Calculated properties

| compound | space group | case | theory | remark | result | observed |
|---|---|---|---|---|---|---|
| Sc₅CoRu₄ | P4/mmm | - | DFT (r2SCAN) | - | volume 16.1 Å³/atom | - |
| C₃₄H₁₈O₂₀Sr₅ | P1̄ | - | r2SCAN+rVV10 | - | elastic constant (C24) -2.0 GPa; elastic constant (C25) 0.0 GPa; elastic constant (C26) 6.1 GPa; elastic constant (C34) 1.6 GPa; elastic constant (C35) 3.9 GPa; elastic constant (C36) 2.3 GPa | - |
| CrSiTe₃ | R3̄ | - | DFT (r2SCAN) | the magnetic order is undecided | net moment 0.60 μB/atom | saturation moment per atom 0.56 μB (single crystal, 2 K, vibrating sample magnetometry) |
| ScZr2AuN | P4/mmm | - | DFT (r2SCAN) | - | elastic constant (C11) 334 GPa; elastic constant (C12) 82.8 GPa; elastic constant (C13) 78.9 GPa; elastic constant (C33) 283 GPa; elastic constant (C44) 92.5 GPa; elastic constant (C66) 78.6 GPa | - |
| YCu3S3 | R-3 | - | DFT (r2SCAN) | - | gap slope with pressure -10.6 meV/GPa; calculated gap slope with log volume 0.88 eV; calculated least direct gap slope with log volume -2.39 eV; hydrostatic bulk modulus 83.7 GPa | - |
| hexagonal lanthanum(0001) on top of rhombohedral sodium bifluoride (011̄2) | - | - | r2SCAN+rVV10 | this method failed a lab check: work of separation | work of separation 0.39 J/m² | - |
| tetragonal SrTiO₃ | - | Oᵢ defect, in the growth limit that most favours this defect | r2SCAN with HSE06 band edges | further charges may be stable; By its imaginary polar vibration the perfect crystal would distort at 0 K, and these numbers are for the undistorted form | formation energy with Fermi level in mid gap 2.81 eV | - |
| α-ThSi2-type LaSi₂ | - | - | DFT (r2SCAN) | - | lowest optical phonon at the zone centre (negative if imaginary) 106.6 cm⁻¹ | - |
| Y3Ga5 | Cmcm | - | DFT (r2SCAN) | - | states at the Fermi level 0.49 per eV per atom | - |
| Cu2FeAlO4 | P-3m1 | at 600 K | r2SCAN+U | - | lattice thermal conductivity (a) 10 W/(m K); lattice thermal conductivity (b) 10 W/(m K); lattice thermal conductivity (c) 16 W/(m K) | - |
| YBi2Cu2O4Se2 | I4/mmm | - | DFT (r2SCAN) | - | bulk modulus 72 GPa | - |
| Ag2ZnSnS4 | I-42m | +1.5% biaxial strain in the (001) plane, other dimensions held | evGW@r2SCAN | - | calculated band gap 1.38 eV | - |
| Sm₂Ti₂O₅S₂ | I4/mmm | O_S defect, in the growth limit that most favours this defect | r2SCAN with HSE06 band edges | - | formation energy with Fermi level at valence band top (charge +1) 0.70 eV; formation energy with Fermi level at valence band top (charge 0) 0.73 eV | - |
| Pd₂PtAu | R3̄m | - | DFT (r2SCAN) | - | field gradient Vzz (Pd) -2.03 ×10²¹ V/m²; field gradient's asymmetry (Pd) 0.00; quadrupole coupling size (Pd) 32.5 MHz; highest NQR line (Pd) 9.74 MHz | - |
| SrAl2O(BO3)2 | R32 | - | DFT (r2SCAN) | signs depend on the cell's orientation | piezoelectric stress coefficient (e11) 0.39 C/m²; piezoelectric stress coefficient (e14) -0.05 C/m² | - |
| eta-Ta₂N₃(101) slab | Pnma | outermost layer N, subsurface N and N | DFT (r2SCAN) | - | tensile surface stress averaged over directions -0.6 N/m | - |
| Rb₂PdSSe | Cmc2₁ | Vac_Rb⁰ defect (9-fold site), 30 atoms/cell | hybrid DFT (HSE06) | - | calculated widest gap near the Fermi level 1.773 eV; calculated gap between filled and empty levels 0.000 eV; largest spin moment on one atom 0.170 μB | - |
| Sc5Mg4 | P63/mcm | - | DFT (r2SCAN) | - | width of hyperbolic range 0.00 eV; mean interband ε2 from 800 to 2500 nm 31 | - |
| Y10ZnIn | I4/mmm | - | SevenNet-0 (machine-learned potential) | - | volume 30.3 Å³/atom | - |
| ZrSn₃Se₈ | P2/m | 2D sheet, thickness of 2 layers | r2SCAN+D3(BJ) | - | cleavage energy 0.32 J/m2 | - |
| Y₂Ge₂O₇ | C2/m | - | hybrid DFT (HSE06) | - | shortest distance from Ge to its first shell of neighbours 1.745 Å; longest distance from Ge to its first shell of neighbours 1.749 Å | - |
| In₃Sb₂As | I4/mmm | - | DFT-PBEsol | - | volume 25.8 Å³/atom | - |
| InAlS2 | P63mc | - | r2SCAN+rVV10 | - | net moment 0.00 μB/atom | - |
| C₃H₇ClN₈ | P1̄ | - | r2SCAN+rVV10 | - | distance to the next valence band 0.01 eV | - |
| CaRhSn₂ | Cmcm | - | DFT (r2SCAN) | - | highest phonon energy 26 meV | - |
| MgZnTe2 | Pna21 | at 300 K | r2SCAN+rVV10 | - | lattice thermal conductivity (a) 9.1 W/(m K); lattice thermal conductivity (b) 9.3 W/(m K); lattice thermal conductivity (c) 11 W/(m K) | - |
| NH4AgWS4 | I-4 | - | r2SCAN+SOC | - | valence spin splitting 13 meV; conduction spin splitting 0.00 meV; conduction spin splitting coefficient α 0.11 eV Å | - |
| BaGd₂CoO₅ | Immm | Mn_Co defect, 1 of 4 replaced | DFT-PBEsol | - | substitution energy -1.18 eV | - |
| Rb₂K₄Zn₂O₅ | C2/m | - | DFT (r2SCAN) | - | electron density of states mass 0.44 m_e; effective density of conduction states at 300 K 7.3e+18 per cm³; distance to the next conduction band 1.72 eV; hole mass 7.7 m_e; hole density of states mass 14 m_e; effective density of valence states at 300 K 1.4e+21 per cm³ | - |
| Sr2AlGe | Amm2 | - | DFT (r2SCAN) | - | reflectance (450 nm) 43 %; reflectance (550 nm) 37 %; reflectance (633 nm) 47 %; reflectance (650 nm) 48 % | - |
| cubic perovskite RbMgCl₃ | - | ε_biax = +1% in the (110) plane | DFT-PBEsol | - | volume 24.9 Å³/atom | unstrained RbMgCl3 (P63/mmc): volume 25.54 Å³/atom (diffraction) |
| InGaAlP₃(110) slab | Cmc2₁ | 3.9 Å thick | r2SCAN+D3(BJ) | - | surface electron affinity 3.35 eV | - |